First-principles data

According to DFT (r2SCAN), tetragonal AlPt3 (space group P4/mbm) has a volume of 15 Å³/atom.
According to hybrid DFT (HSE06), CsBSe2 (space group R-3c) has a volume of 36 Å³/atom.
At the r2SCAN+rVV10 level, EuKFr2Br6 (space group Fm-3m) shows a volume of 41 Å³/atom.
According to rev-vdW-DF2, α-calcium silicon nitride has a volume of 12 Å³/atom. Measurements on CaSiN2 (Pbca) find a volume of 12.11 Å³/atom (150 K, diffraction).
According to OFR2, Ta4Mo (space group R-3m) (+0.75% uniaxial strain along [11-20]) has a volume of 17 Å³/atom.
At the DFT-PBEsol level, In2Ir (space group Fm-3m) shows a volume of 21 Å³/atom.
At the DFT (r2SCAN) level, ordered Mg0.25Cd0.25Zn0.5O (space group R3m) (uniaxial strain ε = -1% along [0001]) shows a volume of 13 Å³/atom.
According to DFT (r2SCAN), MgPt4Cu3 (space group Pmma) has a volume of 14 Å³/atom.